Simulation summary

With PBE+D3(BJ)+U, we obtain for MgZnO2 (magnesium zinc oxide) (No. 160) (+2.25% uniaxial deformation along [11-20]) a theoretical smallest direct gap of 2.313 eV. In experiments on MgZnO2 (alloy, P63mc), the band gap is 4.5 eV (film). Calculations on beta-tellurium trioxide with r²SCAN yield a theoretical smallest direct gap of 1.815 eV.